Computed values

formula & symmetry & case & observed & functional & remark & result \\
\hline
CaBe2Al2 & I4/mmm & - & - & a learned potential, on a structure that the potential relaxed and DFT didn't & - & volume by a learned potential, on a structure that it relaxed and DFT didn't 16.37 Å³ per atom; formation energy by a learned potential, on a structure that it relaxed and DFT didn't -0.080 eV per atom; energy above rivals by a learned potential, on a structure that it relaxed and DFT didn't 119 meV per atom \\
triclinic Ti2O3(CNO)2 & P-1, No. 2 & - & - & DFT (r2SCAN) & - & electronic permittivity 4.77 \\
monoclinic thallium lutetium copper sulfide TlLu2CuS4 & P2/m, No. 10 & - & - & r2SCAN+rVV10 & - & density 7.09 g/cm³; energy above competing phases 10 meV/atom; cohesive energy 5.12 eV/atom \\
monoclinic sodium calcium copper oxide NaCa3Cu2O6 & Cm, No. 8 & - & - & r2SCAN+rVV10 & - & density 4.20 g/cm³; energy above competing phases 4 meV/atom; cohesive energy 4.94 eV/atom; states at Fermi level 0.09 per eV per atom \\
tetragonal zirconium cobalt phosphide ZrCoP2 & P4/nmm, No. 129 & - & - & DFT (r2SCAN) & the magnetic order is undecided & largest atomic moment 0.82 μB; magnetisation 0.18 T; size of the spin polarisation at Fermi level 29 %; lead of parallel spins over the best other order 2 meV per magnetic atom \\
monoclinic ordered MnBr1.5Cl0.5 & P21, No. 4 & - & - & r2SCAN+U+rVV10 & - & net magnetic moment 0.00 μB/atom \\
trigonal Li3AcBi2 intermetallic & P-3m1, No. 164 & - & - & DFT (r2SCAN) & - & density 7.08 g/cm³; energy above competing phases -26 meV/atom; cohesive energy 3.02 eV/atom \\
orthorhombic perovskite cadmium metastannate & - & ε_[010] = +2.25%, uniaxial & - & DFT (r2SCAN) & - & hole mass (harmonic mean over directions) 2.150 m_e; energy relative to the unstrained cell 3.886 meV/atom; uniaxial stress, positive in tension 4.701 GPa \\
β-lead dioxide & - & - & volume = 13.87 Å³/atom (diffraction) & DFT (r2SCAN) & - & volume 14.1 Å³/atom \\
monoclinic magnesium iron oxide Mg3Fe3O8 & C2/m, No. 12 & - & - & r2SCAN+U & - & largest atomic moment 3.74 μB; magnetisation 0.00 T; lead of parallel spins over the best other order -77 meV per magnetic atom \\
monoclinic Ga2AlP2As & Cm, No. 8 & - & - & DFT (PBEsol) & - & hole mass (harmonic mean over directions) 0.232 m_e; shear modulus (Hill average) 47.44 GPa; Young's modulus (Hill average) 118.8 GPa; Poisson's ratio (Hill average) 0.253; Vickers hardness (empirical estimate) 7.163 GPa \\
Hf3SSe5 & R3 & sheet, 2 layers & - & DFT-LDA & - & theoretical smallest direct gap 1.259 eV \\
orthorhombic potassium silver oxide KAgO & Cmme, No. 67 & - & - & hybrid DFT (HSE06) & - & theoretical least direct gap 2.70 eV \\
neutral OV center in 3C-SiC with three side C atoms under (−1.5, −1.5, +1)% strain & - & - & - & ΔSCF r2SCAN & - & zero-phonon line 1.138 eV \\
cubic palladium indium boride Pd6In2B & Fm-3m, No. 225 & - & - & DFT (r2SCAN) & - & formation energy -0.53 eV/atom \\
orthorhombic BiOBr (bismuth oxybromide) & Pnma, No. 62 & - & BiOBr (P4/nmm): formation enthalpy = -297 kJ/mol & r2SCAN+rVV10 & - & formation energy -1.20 eV/atom \\
NbSeBr & C2/m & - & - & r2SCAN+D4 & - & mean electron mass within the layers 0.85 mₑ \\
CaGdAgS3 & C2/m & - & - & r2SCAN+rVV10 & - & volume 22.1 Å³/atom \\
cubic manganese nickel nitride MnNi3N & Pm-3m, No. 221 & - & - & DFT (r2SCAN) & - & density 7.66 g/cm³; energy above competing phases 96 meV/atom; cohesive energy 4.54 eV/atom; states at Fermi level 0.73 per eV per atom \\
orthorhombic Eu(OCN)2 & Fdd2, No. 43 & - & - & r2SCAN+U, with Eu²⁺ and U = 5 eV & - & position of the lowest empty 4f level by r2SCAN+U 13.2 eV; position of the highest filled 4f level by r2SCAN+U 2.4 eV \\
monoclinic sodium praseodymium ruthenium oxide NaPr2RuO6 & P21/c, No. 14 & - & volume = 12.89 Å³/atom (diffraction) & DFT (r2SCAN) & - & volume 13.1 Å³/atom \\
Rh6Sn5B2 & P-62m & - & volume = 15.92 Å³/atom (diffraction) & DFT (r2SCAN) & - & volume 16.2 Å³/atom \\
rhombohedral ScAlCO & R-3m, No. 166 & gap: HSE06, wavelength: 589, thickness: 500 & - & r2SCAN with independent particles and HSE06's gap & - & electronic permittivity by independent particles 6.85 \\
YRu2Si2 & I4/mmm & - & - & DFT (r2SCAN) & - & volume 16.5 Å³/atom \\
M-type LuTaO4 & C2/c & - & LuTaO4 (P2/c): volume = 11.92 Å³/atom (diffraction) & r2SCAN+rVV10 & - & volume 11.7 Å³/atom \\
monoclinic HfSiO4 (hafnium silicate) & P2, No. 3 & - & - & AM05 & - & hole mass (harmonic mean over directions) 2.232 m_e \\
orthorhombic copper manganese selenide CuMnSe2 & Pna21, No. 33 & - & - & DFT (r2SCAN) & - & formation energy -0.54 eV/atom \\
rhombohedral GdIr3 intermetallic & R-3m, No. 166 & - & - & DFT (r2SCAN) & - & density 17.21 g/cm³; energy above competing phases 14 meV/atom; cohesive energy 6.96 eV/atom; states at Fermi level 0.90 per eV per atom \\
orthorhombic ZrGe (zirconium monogermanide) & Cmcm, No. 63 & element: Ge & - & r2SCAN, harmonic & - & lowest optical phonon at Γ (negative if imaginary) by r2SCAN 100 cm⁻¹; highest phonon at Γ without the LO shift by r2SCAN 251 cm⁻¹; lowest phonon among the waves that double the cell (negative if imaginary) by r2SCAN 73 cm⁻¹; most imaginary phonon (negative, or 0 if there is none) by r2SCAN 0 cm⁻¹; top of the phonon spectrum by r2SCAN 256 cm⁻¹; mean phonon frequency by r2SCAN 176 cm⁻¹ \\
rhombohedral europium cobalt nickel boride EuCo6Ni6B6 & R-3m, No. 166 & - & - & DFT (r2SCAN) & - & volume 9.9 Å³/atom \\
trigonal Ni2Ga3 intermetallic & P-3m1, No. 164 & - & volume = 13.89 Å³/atom (diffraction) & DFT (PBEsol) & - & volume 13.5 Å³/atom \\
orthorhombic Pr2NCl3 & Ibam, No. 72 & - & - & DFT (PBE) & 4f moments left out & net magnetic moment 0.00 μB/atom \\